Calculated properties

1. Ba2ZnV2O8 in P21/c: a hybrid's calculation of manganese's light (HSE06 ΔSCF on r2SCAN+U's structure, scaled to measurement) Mn²⁺ emission energy 1.995 eV